Computed values

According to DFT-PBEsol, trigonal Sr2CaSe3 in P-3m1, trigonal has a heat capacity at constant pressure at 300 K of 147.42 J/(mol K), an entropy at 298.15 K of 233.40 J/(mol K), a long-wavelength refractive index (mean over directions) of 2.359 and a birefringence (extraordinary less ordinary index) of 0.004. According to DFT-PBEsol, trigonal Zr2CN4 in P-3m1, trigonal has a heat capacity at constant pressure at 300 K of 120.40 J/(mol K), an entropy at 298.15 K of 117.53 J/(mol K), a long-wavelength refractive index (mean over directions) of 2.656 and a birefringence (extraordinary less ordinary index) of 0.296. At the DFT-r2SCAN level, tetragonal HfRu2Ge in P4/mmm, tetragonal (remark: doubtful: the result may have an error that comes from the set-up or the analysis) shows a heat capacity at constant pressure at 300 K of 95.52 J/(mol K) and an entropy at 298.15 K of 128.16 J/(mol K). At the DFT-PBEsol level, trigonal SrCa2Te3 in P-3m1, trigonal shows a heat capacity at constant pressure at 300 K of 148.32 J/(mol K), an entropy at 298.15 K of 254.40 J/(mol K), a long-wavelength refractive index (mean over directions) of 2.583 and a birefringence (extraordinary less ordinary index) of 0.004. At the DFT-PBEsol level, trigonal GaSiCN in P3m1, trigonal shows a heat capacity at constant pressure at 300 K of 62.64 J/(mol K), an entropy at 298.15 K of 49.68 J/(mol K), a long-wavelength refractive index (mean over directions) of 2.513 and a birefringence (extraordinary less ordinary index) of 0.060. At the DFT-PBEsol level, CaMgTe2 in R-3m shows a heat capacity at constant pressure at 300 K of 98.56 J/(mol K), an entropy at 298.15 K of 160.24 J/(mol K), a long-wavelength refractive index (mean over directions) of 2.770 and a birefringence (extraordinary less ordinary index) of 0.013. At the DFT-r2SCAN level, L10 VPt (remark: doubtful: the smearing may have much effect on the result) shows a heat capacity at constant pressure at 300 K of 48.48 J/(mol K) and an entropy at 298.15 K of 64.18 J/(mol K). According to DFT-PBEsol, trigonal Sr3SeTe2 in P-3m1, trigonal has a heat capacity at constant pressure at 300 K of 149.28 J/(mol K), an entropy at 298.15 K of 265.92 J/(mol K), a long-wavelength refractive index (mean over directions) of 2.456 and a birefringence (extraordinary less ordinary index) of -0.008. According to DFT-PBEsol, AlNbO4 in I41md has a heat capacity at constant pressure at 300 K of 108.60 J/(mol K), an entropy at 298.15 K of 94.26 J/(mol K), a long-wavelength refractive index (mean over directions) of 2.293 and a birefringence (extraordinary less ordinary index) of -0.002. Measurements on AlNbO4 (C2/m) find a heat capacity of 98.88 J/(mol K) (polycrystal, 273 K, DSC). At the DFT-PBEsol level, trigonal Mg2SnS3 in P-3m1, trigonal shows a heat capacity at constant pressure at 300 K of 143.34 J/(mol K), an entropy at 298.15 K of 189.42 J/(mol K) and a long-wavelength refractive index (mean over directions) of 2.920. According to DFT-PBEsol, rhombohedral MgSiO3 in R32, rhombohedral has a heat capacity at constant pressure at 300 K of 81.00 J/(mol K), an entropy at 298.15 K of 54.50 J/(mol K), a long-wavelength refractive index (mean over directions) of 1.806 and a birefringence (extraordinary less ordinary index) of 0.010. In experiments on Mg2Si2O6 (enstatite (orthorhombic), Pbca), the size of the birefringence is 0.009. In experiments on MgSiO3 (clinoenstatite), the refractive index is 1.66 (at 589 nm, single value). In experiments on MgSiO3 (enstatite, Pbca), the heat capacity is 81.38 J/(mol K) (298 K) and the standard entropy is 67.74 J/(mol K) (298 K). According to DFT-PBEsol, tetragonal AuAlSe2 in P4_2/m, tetragonal has a heat capacity at constant pressure at 300 K of 92.72 J/(mol K), an entropy at 298.15 K of 162.72 J/(mol K), a long-wavelength refractive index (mean over directions) of 2.433 and a birefringence (extraordinary less ordinary index) of 0.087.